compound, space group, method, remark, result, expt.
rock-salt LuS, -, PBEsol, -, electrons' mean free path at 300 K 4.466 nm, -
Br6NaRb2Tl, Fm-3m, an optimally tuned hybrid (PBE-based), -, tuned share of exact exchange at short range 42.1 %; spread of the Wannier function that it's tuned on 1.77 Å², -
SrCaW2O8, I-4, PBEsol, -, density 6.308 g/cm³; mean distance to the nearest neighbour 1.915 Å; lattice constant a 5.331 Å; lattice constant c 11.55 Å; mean distance from Ca to its 8 nearest neighbours 2.479 Å; mean distance from Sr to its 8 nearest neighbours 2.538 Å, -
F12Rb4Ti3, I4/mmm, r2SCAN+U, the magnetic order is undecided, magnetic moment 0.1 μB per atom, -
NbS2Ti, P-6m2, r²SCAN, -, resistivity at 300 K of a square wire 8 nm wide in r2SCAN 23.9 μΩ cm, -
PbSe, P63/mmc, r2SCAN+rVV10, -, density 8.15 g/cm³; energy above competing phases 29 meV/atom; cohesive energy 3.54 eV/atom, "PbSe (Fm-3m): cohesive energy 523 kJ/mol (heats of formation); PbSe (cubic, Fm-3m): density 8.15 g/cm³"
CuKSe3Zr, Cmcm, HSE06, -, theoretical band gap 1.0 eV, "band gap 0.9 eV (powder, diffuse reflectance)"
BaH6Si, C2/c, PBE, -, magnetic moment 0.0 μB per atom, -